Calculated properties

τ-MnAl, dilute Mg solute; r2SCAN (remark: it replaces Mn; with a chemical potential of -0.49 eV for the replaced atom); solution enthalpy referenced to the pure solute element: 0.54 eV
Cr2TiO4 [No. 141]; r²SCAN+U (remark: without LO-TO splitting); highest phonon wavenumber at q = 0 (without LO–TO splitting): 784 cm-1
Zr7In [No. 225]; PBEsol; bulk modulus: 100 GPa
tetragonal LaVO4 [I41/amd], +1% uniaxial strain along [100]; HSE06; calculated VBM–CBM gap: 4.5 eV; vs observed: unstrained LaVO4 (monoclinic monazite, P21/c): band gap = 3.4 eV (powder, 300 K, diffuse reflectance)
Hf2Ir3Pt3 [No. 47]; r2SCAN; 400–700 nm absorption cross section per volume of a sphere in water in the small-particle limit: 7.6 μm²/μm³; 700–1350 nm absorption cross section per volume of a sphere in water in the small-particle limit: 4.8 μm²/μm³
TmPdAs [Pnma]; r²SCAN + spin-orbit coupling (remark: The undoped crystal's own electrons and holes change the coefficient by 10 μV/K or more up to 10¹⁹ per cm³ at 300 K, up to 10²⁰ at 600 K and up to 10²⁰ at 900 K, and the second set's often at heavier doping and lower temperature too. Those values, of which some even have their sign reversed, hang on the gap, and on giving electrons and holes the same relaxation time. r2SCAN usually makes a gap too narrow. In the DFT code and without spin-orbit coupling, HSE06 gives these bands no gap); thermoelectric power of the undoped crystal parallel to the a axis at 300 K: -45 μV K⁻¹; thermoelectric power of the undoped crystal parallel to the a axis at 600 K: -80 μV K⁻¹; thermoelectric power of the undoped crystal parallel to the a axis at 900 K: -80 μV K⁻¹; Seebeck tensor component S_bb at 300 K without doping: 15 μV K⁻¹; Seebeck tensor component S_bb at 600 K without doping: 14 μV K⁻¹; Seebeck tensor component S_bb at 900 K without doping: 9 μV K⁻¹
Ruddlesden-Popper Ca2MnO4 [No. 142], Ca vacancy (V_Ca) diffusion, ion charge: 2, path: the easiest that leads in all three directions; r²SCAN+U on a learned potential's paths; 3D migration barrier: 4.07 eV
Zr6Sc2Si [No. 71]; PBEsol; DOS within ~0.4 eV of E_F: 1.179 states/eV per atom; excess enthalpy over a mechanical mixture of I4/mmm Sc8Si and I4/mmm Zr8Si: -0.989 meV atom⁻¹
Ag6In [No. 148]; r2SCAN; unscreened free-carrier plasma energy ħω_p: 7.94 eV; smallest principal value of unscreened ħω_p: 7.78 eV; LSPR quality factor −ε′/ε″ (λ = 633 nm): 3.8; fraction of incident sunlight absorbed by an opaque specimen: 15 %; visible light transmittance of a 10 nm film: 47 %; spectral width of the hyperbolic regime: 0.00 eV
Rb3BaNi2F9 [P-3m1]; r²SCAN+U; electron DOS effective mass: 13 mₑ; 300 K effective density of conduction-band states N_C: 1.2e+21 cm^-3; spacing of the two lowest conduction bands in the spin channel of the CBM: 0.05 eV; hole density-of-states effective mass: 44 mₑ; effective valence band density of states (300 K): 7.3e+21 cm^-3; energy separation to the next valence band of the same spin: 0.00 eV
La5As4Bi [No. 166]; r2SCAN; ΔH_f: -1.7 eV/atom
SiGe(110)/InGaP2(100) [zincblende (110)] heterojunction, lattice match 3; r²SCAN+rVV10 with dielectric-dependent hybrid r²SCAN band edges (remark: this method missed its lab check); E_v(SiGe) - E_v(InGaP2): 0.63 eV; E_c(SiGe) - E_c(InGaP2): -0.25 eV
ZrRuFeGe [No. 216]; WC; calculated VBM–CBM gap: 0.0 eV
cubic EuTiO3; r²SCAN+rVV10; ΔH_f: -3.5 eV/atom
Hf2MoIn [Cmmm]; MS-PBEl; DOS within ~0.4 eV of E_F: 0.555 states/eV per atom
Ba7Ti2Nb4O21 [R-3m]; r2SCAN; electron polaron coupling constant α: 4.36; polaron binding energy E_pol (electron): 288 meV; average LO phonon energy: 63 meV
Bi2Mg4O9 [P-3c1], at 300 K; r2SCAN; percentage ratio of third-order to harmonic forces under classical thermal sampling: 16; four-phonon percentage of the total scattering rate of heat-carrying phonons: 3; Wigner coherence term as a percentage of total κ_L: 5
Y3AlVS7 [No. 173]; r2SCAN; conduction-band effective mass: 2.00 mₑ
HfTiSe4 [C2/m]; rVV10; bulk modulus: 36 GPa
CrN2 [No. 187]; r2SCAN; atomic volume: 8 Å3/atom
Fe4Zn5 [No. 139]; r2SCAN; ρ_calc: 7.91 g/cc; formation energy with respect to competing phases: 11 meV atom⁻¹; cohesion energy: 2.89 eV/atom; density of states at the Fermi level: 0.40 per eV per atom
Sc5Rh4Zn [No. 123]; r2SCAN; electronic DOS at the Fermi energy: 0.34 per eV per atom
Ca2Cu3Sn [R-3m], on the lattice of Ca2Pt3Sn; MS2; DOS within ~0.2 eV of E_F: 0.422 states/eV per atom
NaCl(100)/KDyS2(10-14) interface; r²SCAN+rVV10; work of interfacial separation: 0.251 J/m^2; shortest film–substrate distance: 3.00 Å; dipole potential step across the interface: -0.436 eV
HgNpVI6 [No. 149]; r²SCAN+U+rVV10; energy above hull (E_hull): 135 meV atom⁻¹; ρ_calc: 5.20 g/cc
Gd2Pd2O5 [P42/m], at 600 K; r2SCAN; median mean free path of heat carriers: 25 nm; median phonon group velocity (heat-carrying modes): 3.0 km/s; median heat-carrier lifetime: 7.8 ps
α-cristobalite SiO2 [No. 92], strained +3% in shear between [001] and [110]; non-SCC DFTB (tight binding); E_strain: 2.694 meV atom⁻¹; σ_shear: 2.131 GPa
HgGe7V16O48 [No. 2]; r²SCAN+U; modulus of rigidity (G): 72 GPa; Young's modulus: 189 GPa
Cd8SeS3Te4 [C2]; r2SCAN; ρ_calc: 5.402 g/cc; average nearest-neighbor distance ⟨d_NN⟩: 2.636 Å; unit-cell edge length a: 8.841 Å; unit-cell parameter b: 12.46 Å; c-axis length: 8.843 Å; conventional unit cell angle β: 90.01 degrees
Ca2Ag12Ga5 [No. 166]; r2SCAN; ΔH_f: -0.1 eV/atom
LiCuPdO4 [Imma]; r²SCAN shifted to the HSE06 gap; calculated energy difference ΔE (absorption onset minus band gap): 0.23 eV; lowest photon energy with direct absorption coefficient α_dir ≥ 10 μm⁻¹: 3.30 eV; α_dir(589 nm): 0.00 per μm; ideal solar conversion efficiency of a 0.5 micron thick PV cell without phonon-assisted absorption: 8.8 %
Dy2ZrS5 [Pnma]; r2SCAN; elastic tensor component C44: 53.1 GPa; elastic tensor component C55: 52.7 GPa; elastic tensor component C66: 49.8 GPa